formula, symmetry, case, theory, remark, result, measured
AgPt3Ba4, Pmm2, -, DFT-r2SCAN, -, C44 17.7 GPa; C55 14.6 GPa; C66 21.8 GPa, -
Zn(NH3)CO3, Pna21, "F atom occupying an O lattice site (FO), site 4a at 0.22 0.97 0.17, in equilibrium with the phases into which the crystal would decompose", r2SCAN+rVV10 with HSE06 band edges, -, "formation energy (charge +1, Fermi level at VBM) -0.76 eV; formation energy (charge 0, Fermi level at VBM) 2.84 eV; formation energy (charge -1, Fermi level at VBM) 5.55 eV", -
Hf2MgNa2S6, C2/m, -, DFT-r2SCAN, -, C46 4.3 GPa, -
In3AuPd2Mg3, P-62m, -, DFT-r2SCAN, -, main component Vzz of the EFG tensor at Mg -1.08 ×10²¹ V/m²; EFG asymmetry parameter η at the Mg site 0.58; Mg NQCC (absolute value) 5.21 MHz; maximum magnesium nuclear quadrupole resonance (NQR) frequency 1.48 MHz; main component Vzz of the EFG tensor at Pd 0.25 ×10²¹ V/m²; EFG asymmetry parameter η at the Pd site 0.00, -
Zn6Cu2Pd, P-62m, -, DFT-r2SCAN, -, interband ε2 at 0.5 eV 106; interband ε2 at 0.75 eV 41; interband ε2 at 1 eV 34; interband ε2 at 1.25 eV 16; interband ε2 at 1.5 eV 14; interband ε2 at 2 eV 12, -
Fe2CoN3, Imm2, -, DFT-r2SCAN, -, total magnetic moment per atom 0.00 μ_B/atom, -
Ga7Pt4La3, C2/m, -, DFT-r2SCAN, -, volume-normalised absorption cross-section of a small spherical particle in water over 400–700 nm 18 μm²/μm³; volume-normalised absorption cross-section of a small spherical particle in water over 700–1350 nm 4.2 μm²/μm³, -
SnCdTl2Se4, I-42m, -, revPBE, -, formation energy from the elements -0.45 eV atom⁻¹, -
KTmS2, R-3m, -, DFT-r2SCAN, -, volume 25.3 Å³/atom, "volume = 24.92 Å³/atom (293 K, diffraction)"
CuBiCaS3, P21/m, -, DFT-r2SCAN, -, C44 15.6 GPa; C55 23.7 GPa; C66 39.4 GPa; C15 -3.1 GPa; C25 -1.4 GPa; C35 -1.3 GPa, -
Ta2Ru5SnB2, P4/mbm, -, DFT-r2SCAN, -, R(450 nm) 52 %; R(550 nm) 52 %; R(633 nm) 53 %; R(650 nm) 52 %, -
CrSc2ZnO6, P-1, -, r2SCAN+U, -, calculated density 4.21 g/cm³; energy relative to the most stable decomposition products 88 meV atom⁻¹, -
NiZr2Si3, Fmmm, -, DFT-PBEsol, -, computed E_gap 0.00 eV, -
Rh2MnIn, P4/mmm, -, WC, doubtful: it includes the strain energy of another functional's geometry, formation energy from the elements -0.26 eV atom⁻¹, -
CaGeF6, R-3, -, DFT-r2SCAN, -, bulk elastic modulus 12 GPa, -
TaZr3Te8, R-3m, -, DFT (LDA), -, computed E_gap 0.00 eV, -